First-principles data

formula, space group, case, theory, remark, result, experimental value
C10H10BrF6N2P, P21/c, -, r2SCAN+rVV10, -, average volume per atom 10.8 Å3/atom, -
Ca2Cu2Zn3, "C2/m, No. 12", -, r2SCAN meta-GGA, -, spectral width of the hyperbolic regime 0.00 eV; average interband contribution to Im(ε) in the 800–2500 nm range 37, -
Sn2SiS3Se3, P3m1, -, r2SCAN+D3(BJ)-ATM, without LO-TO splitting, highest phonon wavenumber at q = 0 (without LO–TO splitting) 462 cm-1, -
Ba(O2)3, "C2/c, No. 15", -, r2SCAN meta-GGA, -, density-of-states mass of conduction electrons 11 mₑ; 300 K effective density of conduction-band states N_C 9.4e+20 per cm³; energy offset of the next same-spin conduction band 0.43 eV; m_h 5.1 mₑ; hole DOS effective mass 5.7 mₑ; N_v at 300 K 3.5e+20 per cm³, -
Hf4Pd7Zn4, "P-43m, No. 215", compare: mixture, RPBE against the same mixture relaxed again, -, RPBE energy relative to the mixture of competing phases 71 meV per atom, -
Sc6O5, "C2/m, No. 12", (20-1) surface plane, r2SCAN meta-GGA, -, WF 3.05 eV, -
α-LiFeO2-type lithium indium oxide, -, electron transport, HSE06 + spin-orbit coupling, -, Seebeck coefficient at 900 K and a carrier concentration of 1e+18 cm⁻³ -485 uV/K; Seebeck coefficient at 900 K and a carrier concentration of 1e+19 cm⁻³ -290 uV/K; Seebeck coefficient at 900 K and a carrier concentration of 1e+20 cm⁻³ -119 uV/K, -
Nb2SiTe4, P2/m, -, r2SCAN+rVV10, -, E_exf 20.3 meV/Å^2; exfoliation energy E_exf 71 meV per atom; monolayer density of states at the Fermi level 0.18 per eV per atom; valence–conduction band overlap in the monolayer 0.65 eV; monolayer work function 4.60 eV, -
FeNi5Al4, "P4/mmm, No. 123", -, r2SCAN meta-GGA, -, wavelength at the reflectance minimum 560 nm; reflectance R(λ_dip) 41 %, -
tantalum-oxygen glass (28.6 at.% Ta and 71.4 at.% O), -, "Sb_Ta, site average", HSE06 hybrid DFT, this method missed its lab check; a learned potential made the glass; only 1 of 6 sites gave a value, "vertical charge transition level above the VBM, charge 0 to -1 4.60 eV; E_CBM − ε_vert(0→-1) 0.20 eV", -
B8 aluminum arsenide, -, "Ge_Al, 1/24 substitution", r2SCAN meta-GGA, -, "near-Fermi-level density of states (DOS, window half-width ≈ 0.4 eV) 0.198 states/eV per atom", -
MgCd3O4, "P-43m, No. 215", hole transport, r2SCAN + spin-orbit coupling, "The undoped crystal's own electrons and holes change the coefficient by 10 μV/K or more up to 10¹⁸ per cm³ at 600 K and up to 10¹⁹ at 900 K, and the second set's often at heavier doping and lower temperature too. Those values, of which some even have their sign reversed, hang on the gap, and on giving electrons and holes the same relaxation time. r2SCAN usually makes a gap too narrow. HSE06 gives these bands a gap of 1.83 eV", max. power factor/τ (T = 300 K) 48 ×10¹⁰ W/(m K² s); max. power factor/τ (T = 600 K) 67 ×10¹⁰ W/(m K² s); max. power factor/τ (T = 900 K) 72 ×10¹⁰ W/(m K² s), -
Ba3FeSbO7, "I4mm, No. 107", 300 K, r2SCAN+U, -, a-axis phonon thermal conductivity κ_ph 6.6 W/m·K; lattice thermal conductivity along the b axis 6.6 W/m·K; κ_L along c 2.3 W/m·K, -
LaNb7O12, "P21/c, No. 14", "V_O, under growth conditions most conducive to the defect, on the 2a site at (0, 0, 0)", r2SCAN with HSE06 band edges, further charges may be stable, formation energy E_f of the defect with charge +2 for a Fermi level at the top of the valence band 0.30 eV, -
LaAg2Al3, "P6/mmm, No. 191", lattice parameters set to LaPd2Al3 values, DFT (PBEsol), without LO-TO splitting, highest phonon wavenumber at q = 0 (without LO–TO splitting) 421 cm-1, -
monocalcium aluminate (CaAl2O4), "P21/c, No. 14", "Li_Ca, Wyck. 4e, frac. coords [0.47, 0.24, 0.15]", r2SCAN with HSE06 band edges, -, (1-/0) acceptor level above the valence band 1.27 eV; (1-/0) acceptor level below the conduction band 4.99 eV, -
Ba2RhAs, "Amm2, No. 38", -, r2SCAN+rVV10, -, Rh–As nearest-neighbor distance 2.51 Å; Ba–Rh nearest-neighbor distance 3.10 Å; Ba–As nearest-neighbor distance 3.15 Å, -
Ru5PdGa6, "Immm, No. 71", -, r2SCAN meta-GGA, -, average interband contribution to Im(ε) in the 800–2500 nm range 21, -
BeHgZn2Te4, "I-4, No. 82", -, DD-r2SCANH, -, calculated bandgap 2.08 eV, -
SrGa2SnO6, "R-3, No. 148", -, r2SCAN meta-GGA, -, static dielectric constant 10.2, -
NiRuGe2, "Pmc21, No. 26", -, r2SCAN meta-GGA, -, ρ × λ (worst axis) 106 ×10⁻¹⁶ Ω m², -
cubic lanthanum titanium trioxide, -, pressure: 4 GPa, r2SCAN meta-GGA, -, average volume per atom 12.0 Å3/atom, LaTiO3 (Pm-3m) at ambient pressure: volume = 12.05 Å³/atom (diffraction)
inverse spinel zinc orthostannate, "Imma, No. 74", "N_O, 8i site at (0.23, 0.25, 0.0)", r2SCAN with HSE06 band edges, -, "ZPL position for hole capture by a center of charge -1 1.55 eV; Franck-Condon shift d_FC for capture of a hole by a center of charge -1 0.57 eV; classical activation barrier to radiationless hole capture at a centre of charge -1 0.43 eV; E_em (radiative h⁺ capture, initial charge -1) 0.98 eV", -
Ba2MgAl7, "P-4m2, No. 115", -, r2SCAN meta-GGA, -, absorptive part of the interband relative permittivity at 3 eV 17; absorptive part of the interband relative permittivity at 5 eV 3.9, -
K5AuI4, I4/mmm, -, PET-MAD-S 1.6+D3(BJ) (machine-learned potential), -, formation enthalpy -1.57 eV atom⁻¹, -
Mg2Co3O8, "P-1, No. 2", 300 K, r2SCAN+U, -, cutoff frequency for 50% of the phonon heat transport in 100 nm grains 129 cm-1; cutoff frequency for 90% of the phonon heat transport in 100 nm grains 258 cm-1, -
Ni8Ge2B3, "Pmmn, No. 59", -, r2SCAN meta-GGA, -, real permittivity ε′ at 633 nm -2.2; imaginary dielectric function ε_2(633 nm) 25, -
PdSc6Se3S2, "C2/m, No. 12", -, r2SCAN meta-GGA, -, electronic DOS at the Fermi energy 0.50 per eV per atom, -
manganese trifluoride (MnF3), "P212121, No. 19", -, r2SCAN+U, -, D_calc 3.71 g/cm^3; energy relative to competing phases 77 meV per atom, "MnF3 (triclinic, distorted rhombohedral, P-1): density = 3.66 g/cm³ (powder, X-ray diffraction)"
BaGd2PdO5, P4/mbm, at 600 K, r2SCAN meta-GGA, -, a-axis phonon thermal conductivity κ_ph 1.6 W/m·K; lattice thermal conductivity along the b axis 1.6 W/m·K; κ_L along c 2.1 W/m·K, -
hafnium dioxide (HfO2), "Pca21, No. 29", La_Hf–H_i pair, HSE06 hybrid DFT, -, total magnetisation (charge state 0) 0 μ_B, -
HfZrCSb, "P-6m2, No. 187", -, r2SCAN meta-GGA, -, 300 K lattice-scattering resistivity in the basal plane 21.90 μΩ-cm; phonon-limited electrical resistivity ρ_c at 300 K 46.38 μΩ-cm; total EPC strength λ 0.549; electronic mean free path ℓ at 300 K 5.433 nm, -